InSe (0001) (P6_3/mmc) on top of cubic Y2O3 (110) was studied in r2SCAN+rVV10, where its work of separation equals 0.38 J/m², its shortest distance across equals 2.97 Å and its interface dipole equals 0.35 eV.
Within LDA, PbGeTeO6 (P312) is found to have an electron effective mass of 0.40 m_e.
Within r²SCAN, KCa7Si3O12F3 (P31c) is found to have an elastic constant (C11) of 178 GPa, an elastic constant (C12) of 66.7 GPa, an elastic constant (C13) of 53.4 GPa, an elastic constant (C33) of 141 GPa, an elastic constant (C44) of 52.5 GPa and an elastic constant (C15) of 0.6 GPa.
Within the RPA on the volume (on r2SCAN's orbitals), β-MnO2 is found to have a volume by the RPA of 9.31 Å³ per atom. When MnO2 (P42/mnm) is measured, the volume is 9.26 Å³/atom (diffraction).
Ca2RuP4 (P2_1/c) was studied in r²SCAN, where its nearest neighbours (P–P) equals 2.21 Å, its nearest neighbours (Ru–P) equals 2.34 Å and its nearest neighbours (Ca–P) equals 2.92 Å.
tavorite-type LiV(PO4)F was studied in r2SCAN+U, where its mean on site force constant (Li) equals 51 N/m, its mean on site force constant (V) equals 365 N/m, its mean on site force constant (P) equals 990 N/m, its mean on site force constant (O) equals 347 N/m and its mean on site force constant (F) equals 139 N/m.
Within r²SCAN, HfTi3N4 (Cmmm) is found to have a superconducting gap of 2.0 meV, a gap spread of 38 %, a London penetration depth of 38 nm, a coherence length of 40 nm, a Sommerfeld coefficient with phonon enhancement of 14 mJ/(K² mol of formula units) and a states of both spins at Fermi level of 0.41 per eV per atom.
The (111) surface of Si(CN2)2 (P-4n2) was studied in r²SCAN, where its surface ionization energy equals 4.77 eV.
Within HSE06+D3, ZrCl3 (P6_3/mcm) (remark: in its own antiferromagnetic order) is found to have a magnetic moment of 0.00 μB/atom.
Within r2SCAN with HSE06 band edges, the V_Si defect in K2NiF4-type Ca2SiO4 is found to have a unpaired electrons (charge +2) of 0.00, a unpaired electrons (charge 0) of 0.00, a unpaired electrons (charge -3) of 1 and a unpaired electrons (charge -4) of 0.00.
K2CeAlSi4O12 (C2/c) was studied in r2SCAN+U, where its bulk modulus equals 48 GPa.
Within r2SCAN+rVV10, 2H-CrSe2 (at T = 300 K) is found to have a frequency below which heat is carried in 100 nm grains (50%) of 80 cm-1 and a frequency below which heat is carried in 100 nm grains (90%) of 127 cm-1.
Within r2SCAN+U, FrMnF4·2H2O (C2/c) is found to have an electron mass (along a) of 17 m_e and an electron mass (along b) of 41 m_e.
Within r²SCAN, Mn3WN4 (Pmn2_1) is found to have a density of 6.63 g/cm³ and a cohesive energy of 5.23 eV/atom.
C7H3NF2 (P-1) was studied in r2SCAN+rVV10, where its distance to the next valence band equals 0.10 eV.
Within r²SCAN, CsAu3Ga2 (Pnma) is found to have an absorption of a small sphere in water (400 to 700 nm) of 20 μm²/μm³ and an absorption of a small sphere in water (700 to 1350 nm) of 5.5 μm²/μm³.
Within r²SCAN, Sr2Au7Zn (P-4m2) is found to have a plasma frequency of 4.35 eV, a rms Fermi velocity of 5.71 ×10⁵ m/s, a resistivity times mean free path of 16.9 ×10⁻¹⁶ Ω m², a lowest plasma frequency of 3.98 eV, a highest plasma frequency of 5.00 eV and a resistivity times mean free path along best axis of 12.7 ×10⁻¹⁶ Ω m².
Within rVV10, VReS3Se (P3m1) is found to have a lowest optical phonon at the zone centre (negative if imaginary) of 33.34 cm⁻¹.
a CuGa2/AlN (0001) Schottky junction was studied in r2SCAN with HSE06 band edges (remark: this method failed its lab check), where its electron barrier equals 2.71 eV and its hole barrier equals 2.89 eV.
Cd2BiSbO6 (R-3) was studied in SevenNet-0 (machine-learned potential), where its lowest optical phonon at the zone centre (negative if imaginary) equals 53.17 cm⁻¹.
Within r²SCAN, Au8In2Al (Immm) is found to have an elastic constant (C11) of 164 GPa, an elastic constant (C12) of 91.6 GPa, an elastic constant (C13) of 110 GPa, an elastic constant (C22) of 71.8 GPa, an elastic constant (C23) of 87.6 GPa and an elastic constant (C33) of 131 GPa.
LaGaSi2 (P-3m1) was studied in PBEsol, where its formation energy equals -0.51 eV/atom.
Within r²SCAN, the (01-11) surface of Ba3SrTa2O9 (P-3m1) (Ba-terminated, with O beneath, from the bulk band edges) is found to have a surface electron affinity of 0.13 eV.
Within r2SCAN+rVV10, KPdAsS4 (I4/mcm) is found to have a distance to the next valence band of 0.19 eV.